Simulation summary

Within r2SCAN+rVV10, SnO [Cmce] is found to have a volume of 17.7 Å³/atom. In the lab, SnO (P4/nmm) shows a volume of 17.46 Å³/atom (diffraction).

Within r2SCAN+rVV10, the (110) surface of CuBC4N4 [P-43m] is found to have a surface ionization energy of 7.26 eV.

strontium cobalt tantalum oxide (Sr3Co2TaO9) [C2] was studied in r2SCAN+U, where its distance to the next valence band of its spin equals 0.31 eV.

Within r2SCAN+rVV10, CdAlSbSe [R3m] (absolute temperature 300 K) is found to have a frequency below which heat is carried (50%) of 39 cm-1 and a frequency below which heat is carried (90%) of 82 cm-1.

copper zinc oxide (Cu2ZnO4) [I41/amd] (absolute temperature 600 K) was studied in r²SCAN, where its median speed (heat carriers along the best direction) equals 3.0 km/s and its median lifetime (heat carriers along the best direction) equals 5.8 ps.

WMnFe4 [F-43m] was studied in r²SCAN, where its colour CIELAB (L*) equals 82, its colour CIELAB (a*) equals -1, its colour CIELAB (b*) equals 5 and its colour CIELAB (C*) equals 5.

Within HSE, AcO(OH) [P21] is found to have a calculated least direct gap of 5.23 eV, a calculated band gap with spin-orbit coupling of 4.93 eV and a calculated least direct gap with spin-orbit coupling of 5.19 eV.

Within PET-OMAD-S (machine-learned potential), Y2SiSe [P4/mmm] is found to have a shear modulus (Hill average) of 43.31 GPa, a Young's modulus (Hill average) of 108.5 GPa, an elastic constant C11 of 119.5 GPa, an elastic constant C12 of 78.06 GPa, an elastic constant C13 of 16.93 GPa and an elastic constant C33 of 195.9 GPa.

Within r²SCAN, yttrium iron boride (YFe5B2) [Immm] is found to have a site moments (Y) of -0.19 μB and a site moments (B) of -0.22 μB.

BiGa2SbO8 [Cmmm] was studied in r²SCAN, where its energy above hull equals 60 meV/atom, its cohesive energy equals 4.34 eV/atom, its density equals 7.37 g/cm³ and its formation energy with spin-orbit coupling equals -1.527 eV/atom.

KAg3Cd(CN)6 [P312] was studied in r²SCAN, where its mean Bader charge (K) equals 0.89 e, its mean Bader charge (Ag) equals 0.47 e, its mean Bader charge (Cd) equals 1.42 e, its mean Bader charge (C) equals 0.85 e and its mean Bader charge (N) equals -1.47 e.

Within r²SCAN, A15 V3Au [Pm-3n] (at 600 K) is found to have a frequency below which heat is carried (50%) of 79 cm-1 and a frequency below which heat is carried (90%) of 215 cm-1.